Simulation summary

crystal & symmetry & system & functional & remark & result & experimental value \\
\hline
junction between silicon and Ge$_{0.78125}$Si$_{0.21875}$, strained to Si$_{0.8125}$Ge$_{0.1875}$ (110) & - & - & HSE06 with spin–orbit coupling & - & electron barrier from the first layer into the second 0.260 eV; hole barrier from the first layer into the second -0.750 eV; calculated first layer's gap 1.071 eV; calculated second layer's gap 0.580 eV & - \\
AlBa$_2$Ga$_4$ & P2$_1$/m, no. 11 & - & r2SCAN meta-GGA & - & formation energy -0.4 eV per atom & - \\
AlAu$_4$Sr & Cmcm, no. 63 & - & r2SCAN meta-GGA & - & interband ε2 (3 eV) 4.6; interband ε2 (5 eV) 4.2 & - \\
uranium oxysulfide & P2$_1$3, no. 198 & - & HSE06 hybrid DFT & - & calculated least direct gap 2.35 eV & - \\
As$_2$CaCu$_2$Sr & P-3m1, no. 164 & (0001)-oriented surface, terminated by a half layer of Sr, with CuAs beneath & r2SCAN meta-GGA & The ionisation energy lies outside the usual range, so it may be wrong & tensile surface stress averaged over directions 0.6 N/m & - \\
NaCuPO4 & P212121 & - & r2SCAN meta-GGA & - & electron mass (along c) 18 m_e; electron mass (along a) 24 m_e & - \\
GeS$_6$WZr & P3m1, no. 156 & - & r2SCAN+rVV10 & - & lowest optical phonon at the zone centre (negative if imaginary) 26.41 cm⁻¹ & - \\
Li2TlMnCl8 & P-1 & - & HSE06 hybrid DFT & - & calculated band gap 1.9 eV & - \\
Br$_4$Cl$_2$Rb$_2$Tc & I4/mmm, no. 139 & (101)-oriented surface, 11.7 Å thick & DFT (PBEsol) & - & density of states within about 0.2 eV of the Fermi level 1.351 states/eV per atom & - \\
Zr4ZnP & P4/mcc & - & r2SCAN meta-GGA & - & quadrupole coupling size (Zn) 6.56 MHz; highest NQR line (Zn) 1.97 MHz; field gradient Vzz (P) 7.63 ×10²¹ V/m²; field gradient's asymmetry (P) 0.00 & - \\
zirconium germanate & I4$_1$/a, no. 88 & Ge$_\text{i}$ & DD-RSH-CAM & further charges may be stable & transition level above valence band (+4/+2) 4.47 eV; transition level below conduction band (+4/+2) 2.50 eV; transition level above valence band (+2/0) 4.81 eV; transition level below conduction band (+2/0) 2.16 eV & - \\
BiSbTl$_2$ & P-4m2, no. 115 & - & r2SCAN meta-GGA & - & formation energy 0.1 eV per atom & - \\
HgO$_4$Zn$_3$ & Pmn2$_1$, no. 31 & - & r2SCAN meta-GGA & - & vibrational free energy (50 K) 53 meV/atom; vibrational free energy (100 K) 49 meV/atom; vibrational free energy (200 K) 35 meV/atom; vibrational free energy (298 K) 12 meV/atom; vibrational free energy (600 K) -96 meV/atom; vibrational free energy (1000 K) -296 meV/atom & - \\
Cr$_4$CuSe$_8$Sn & F-43m, no. 216 & 119Sn Mössbauer spectrum & r2SCAN meta-GGA & - & isomer shift against CaSnO3 or SnO2 (Sn) 2.60 mm/s; quadrupole splitting (Sn) 0.00 mm/s & - \\
B1 gallium phosphide & - & - & DFT (PBEsol) & - & volume 16 Å³ per atom & GaP (F-43m): volume = 20.24 Å³/atom (diffraction) \\
Pd$_2$YZn$_9$ & I4$_1$/amd, no. 141 & - & r2SCAN meta-GGA & - & electrons per atom (filled shells, Y 4d) 2.7; band centre from the Fermi level (filled shells, Y 4d) -2.07 eV; electrons per atom (filled shells, Pd 4d) 9.6; band centre from the Fermi level (filled shells, Pd 4d) -3.38 eV; electrons per atom (filled shells, Zn 3d) 10; band centre from the Fermi level (filled shells, Zn 3d) -7.49 eV & - \\
InLaPt$_4$ & F-43m, no. 216 & - & r2SCAN meta-GGA & - & nearest neighbours (Pt–Pt) 2.70 Å; nearest neighbours (La–Pt) 3.19 Å; nearest neighbours (Pt–In) 3.19 Å & - \\
Cd$_8$SeTe$_7$ & Pmm2, no. 25 & at the lattice parameters of Hg$_8$SeTe$_7$ & r2SCAN meta-GGA & - & calculated band gap 1.0 eV & - \\
AsBSi$_2$ & I-42d, no. 122 & P = 3 GPa & vdW-DF3-opt2 & - & lowest optical phonon at the zone centre (negative if imaginary) 143.2 cm⁻¹ & - \\
C17H16N4S & P-1 & - & r2SCAN+rVV10 & - & field gradient Vzz (S) 21.3 ×10²¹ V/m²; field gradient's asymmetry (S) 0.07; quadrupole coupling size (S) 35.7 MHz; highest NQR line (S) 17.9 MHz & - \\
Cl$_8$NaNb$_3$ & R-3m, no. 166 & - & r2SCAN meta-GGA & - & bulk over shear modulus 1.75; longitudinal sound speed 3.65 km/s; transverse sound speed 2.08 km/s; mean sound speed 2.31 km/s; Debye temperature 240 K; minimum lattice thermal conductivity 0.53 W/(m K) & - \\
CsSbZn & P6$_3$/mmc, no. 194 & - & DFT (PBEsol) & doubtful & electron effective mass 0.05 electron masses & - \\
Ac$_2$NiO$_6$Sn & P2$_1$/c, no. 14 & - & r2SCAN+U & - & distance to the next valence band of its spin 0.12 eV & - \\
TaRu7 & P-6m2 & Ru 3d core level, reference: ruthenium, in space group 194 & r2SCAN meta-GGA & - & binding energy from the Fermi level 279.65 eV; binding energy shift -0.35 eV; initial state part of the shift -0.37 eV; screening part of the shift 0.02 eV & - \\